1. ScRhPt6 (space group P4/mmm): r2SCAN meta-GGA interband ε2 at 3 eV 16, interband ε2 at 5 eV 7.7
2. Bi₃(TeO₆)(BO₃) (space group P6₃, #173), holes in the valence band: HSE06 with spin–orbit coupling thermoelectric power (TEP) at 900 K with doping of 1e+18 per cubic centimetre 754 μV K⁻¹, thermoelectric power (TEP) at 900 K with doping of 1e+19 per cubic centimetre 555 μV K⁻¹, thermoelectric power (TEP) at 900 K with doping of 1e+20 per cubic centimetre 359 μV K⁻¹, thermoelectric power (TEP) at 900 K with doping of 1e+21 per cubic centimetre 174 μV K⁻¹
3. MnSnGe2Br8 (space group P-1): r2SCAN+U+rVV10 energy separation to the next valence band of the same spin 0.32 eV
4. BaAlGaSe4 (space group Ama2), -3% uniaxial strain along [001]: r2SCAN meta-GGA lowest zone-centre optic mode frequency (negative when imaginary) 31.18 cm-1, average high-frequency dielectric constant 5.034, n_avg (long-wavelength limit, mean over directions) 2.244
5. TaSe₂H (space group R3m, #160), free-standing 2D crystal, 1 layer: HSE06+D3 cleavage energy 0.32 J/m^2
6. (1 1 0) NbWMo surface (space group I4mm, #107), 11.2 Å film: HSE06 hybrid DFT (remark: doubtful: it includes the strain energy of another functional's geometry) surface formation energy 3.20 J/m^2
7. Sr₂Pt₄AuGe₃ (space group P4̄m2, #115): r2SCAN meta-GGA interband ε2 at 3 eV 8.8, interband ε2 at 5 eV 5.7
8. RbSrCO₃F (space group P6̄m2, #187), +1% biaxial strain in the (10-10) plane: HSE06+BSE binding energy Eb of the lowest-energy direct exciton 1.983 eV, index of refraction n at a wavelength of 589 nm accounting for electron-hole attraction 1.610
9. ScMoF₆ (space group Fm3̄m, #225): r2SCAN+U energy above the hull (EAH) 6 meV/atom, mass density 3.14 g/cm³
10. V₄Pd₅ (space group Immm, #71): r2SCAN meta-GGA theoretical Eg 0.00 eV
11. BiSbSe3 (space group Pnma), (103) surface, ending in Se (out of BiSbSe) over Sb, Se, Bi, Se and Se, from the bulk band edges: HSE06 hybrid DFT surface ionization potential 5.57 eV
12. skippenite (Bi₂Se₂Te), +3.6% uniaxial strain along [0001]: PET-MAD-S 1.6+D3(BJ) (machine-learned potential) average volume per atom 31.3 A^3/atom [experiment: unstrained Bi2Se2Te (R-3m): volume 29.43 Å³/atom (diffraction)]
13. Mn3Pd3Au2 (space group Pmmm): r2SCAN meta-GGA formation enthalpy -0.43 eV/atom
14. CuInSiS₄ (space group I4̄, #82): r2SCAN meta-GGA ordinary refractive index 2.502, nc 2.476
15. SrMg₃TiN₄ (space group I4₁/a, #88), Li-on-Mg substitution, site 16f at 0.02 0.41 0.56: r2SCAN with HSE06 band edges (remark: further charges may be stable) trap level Et − Ev (0/1-) 0.52 eV, trap depth Ec − Et (0/1-) 3.08 eV
16. Mo₁₅Co (space group Pm3̄m, #221), -0.75% uniaxial strain along [111]: SevenNet-0 (machine-learned potential) average volume per atom 15.6 A^3/atom
17. calcite-type ScBO₃ (space group R3̄c, #167): r2SCAN meta-GGA Sc phonon band center 268 cm-1, B phonon band center 892 cm-1, O phonon band center 506 cm-1
18. NaSr₂AlP₃ (space group C2/m, #12), at 600 K: r2SCAN meta-GGA frequency below which phonons contribute 50% of κL in 100 nm grains 42 cm-1, frequency below which phonons contribute 90% of κL in 100 nm grains 218 cm-1
19. Pt₅In (space group P6̄2m, #189), -0.8% biaxial strain in the (0001) plane: DFT (PBEsol) average volume per atom 15.6 A^3/atom
20. Ti₄NbNi₅Sn₅ (space group R3m, #160): r2SCAN meta-GGA number of electrons in occupied 3d states per Ti atom 2.9, occupied Ti 3d band centre relative to EF -2.34 eV, number of electrons in occupied 4d states per Nb atom 4.3, occupied Nb 4d band centre relative to EF -3.07 eV, number of electrons in occupied 3d states per Ni atom 8.8, occupied Ni 3d band centre relative to EF -3.00 eV
21. Cu₂SiSe₃ (space group Imm2, #44), on the lattice of Cu2SiS3: OFR2 density of states within about 0.2 eV of the Fermi energy 0.047 states/eV per atom
22. BaGa2Se4 (space group I422): r2SCAN+rVV10 Bader partial charge averaged over Ba sites 1.51 e, Bader partial charge averaged over Ga sites 1.08 e, Bader partial charge averaged over Se sites -0.92 e
23. CsSe4S5 (space group P1): r2SCAN+rVV10 average volume per atom 29.7 A^3/atom
24. YPdGa₂ (space group Cmcm, #63): r2SCAN meta-GGA real relative permittivity (n² − k²) at 633 nm -1.5, imaginary relative permittivity (2nk) at 633 nm 18
25. MnAu₂Ga (space group Fm3̄m, #225): HISS lowest zone-centre optic mode frequency (negative when imaginary) 74.74 cm-1
26. Zr8C3ON4 (space group R-3m): r2SCAN meta-GGA principal EFG component Vzz at the C site -0.20 ×10²¹ V/m², quadrupole asymmetry parameter for carbon 0.67, principal EFG component Vzz at the O site 0.72 ×10²¹ V/m², quadrupole asymmetry parameter for oxygen 0.00, O NQCC (absolute value) 0.443 MHz, frequency of the uppermost O NQR line 0.133 MHz
27. Zr₈ON₂ (space group C2/m, #12): r2SCAN meta-GGA N NQCC (absolute value) 1.20 MHz, frequency of the uppermost N NQR line 1.01 MHz
28. Ba₃Lu₂O₇ (space group I4/mmm, #139): r2SCAN meta-GGA R at λ = 450 nm 2 %, R at λ = 550 nm 10 %, R at λ = 633 nm 38 %, R at λ = 650 nm 40 %
29. CoNi2 (space group Cmcm): r2SCAN meta-GGA spontaneous magnetization 1.23 T, spin polarization P at the Fermi energy -69 %
30. Ca₂MnO₃ (space group Immm, #71): r2SCAN+U one-dimensional r.m.s. amplitude of vibration of calcium atoms at 298 K 0.070 Å, one-dimensional r.m.s. amplitude of vibration of manganese atoms at 298 K 0.089 Å, one-dimensional r.m.s. amplitude of vibration of oxygen atoms at 298 K 0.083 Å
31. lacunar spinel AlV₄S₈ (space group F4̄3m, #216), on the r2SCAN structure: LAK theoretical Eg 0.00 eV
32. Ca₃Ti₂VN₆ (space group P1̄, #2): r2SCAN meta-GGA formation enthalpy -1.53 eV/atom